Calculated properties

Formula	Symmetry	expt.	Theory	Remark	Result
monoclinic Cr2MoV8	C2/m	-	r2SCAN	metallic, and in good metals electrons carry most of the heat	Debye characteristic temperature 351 K; lower limit of lattice thermal conductivity 1.0 W/m·K
hexagonal Co3CeB2	P6/mmm	Debye temperature 505 K (calorimetric, T^3 term of low-temperature specific heat)	HSEsol	-	Debye characteristic temperature 572 K
cubic YbB6	Pm-3m	Debye temperature 265 K	HSE06	-	Debye characteristic temperature 632 K
cubic Ru4EuSb12	Im-3	Debye temperature 262 K (filled skutterudite, single crystal, calorimetric, with separate Einstein mode)	HSEsol	perhaps far from converged in the k-mesh	Debye characteristic temperature 291 K